First-principles data

r2SCAN with spin–orbit coupling predicts that erbium silver germanide (ErAgGe) in P-62m (remark: The undoped crystal's own electrons and holes change the coefficient by 10 μV/K or more up to 10²⁰ per cm³ at 300 K, up to 10²¹ at 600 K and up to 10²¹ at 900 K, and the second set's often at heavier doping and lower temperature too. Those values, of which some even have their sign reversed, hang on the overlap, and on giving electrons and holes the same relaxation time. r2SCAN can close a real gap. In the DFT code and without spin-orbit coupling, HSE06 gives these bands no gap) has a undoped conductivity over relaxation time (300 K) of 37 ×10¹⁸ per Ω m s, a undoped conductivity over relaxation time (600 K) of 40 ×10¹⁸ per Ω m s and a undoped conductivity over relaxation time (900 K) of 45 ×10¹⁸ per Ω m s.
r2SCAN+rVV10 predicts that lanthanum(III) telluride (La₂Te₃) in Pnma has an energy above hull of 0.0 meV/atom, a cohesive energy of 5.08 eV/atom, a density of 6.42 g/cm³ and a formation energy with spin-orbit coupling of -1.879 eV/atom. Experiment gives La2Te3 (I-43d) a cohesive energy of 4.76 eV per atom (heats of formation) and a formation enthalpy of -784.9 kJ/mol. Experiment gives La2Te3 (Th3P4-defect structure, I-43d) a density of 6.6 g/cm³.
r2SCAN with spin–orbit coupling predicts that electrons in the conduction band of vacancy-ordered double perovskite rubidium hexabromopalladate in Fm-3m (remark: The undoped crystal's own electrons and holes change the coefficient by 10 μV/K or more up to 10¹⁸ per cm³ at 600 K and up to 10¹⁹ at 900 K, and the second set's often at heavier doping and lower temperature too. Those values hang on the gap, and on giving electrons and holes the same relaxation time. r2SCAN usually makes a gap too narrow. HSE06 gives these bands a gap of 1.22 eV) has a Seebeck coefficient at 600 K (doping 1e+18 per cm³) of -390 μV/K, a Seebeck coefficient at 600 K (doping 1e+19 per cm³) of -375 μV/K, a Seebeck coefficient at 600 K (doping 1e+20 per cm³) of -193 μV/K and a Seebeck coefficient at 600 K (doping 1e+21 per cm³) of -58 μV/K.
r²SCAN predicts that zinc aluminate spinel (uniaxially strained by -1.5% along [110]) has a volume of 9 Å³ per atom. In the lab, unstrained ZnAl2O4 (Fd-3m) shows a volume of 9.46 Å³/atom (diffraction).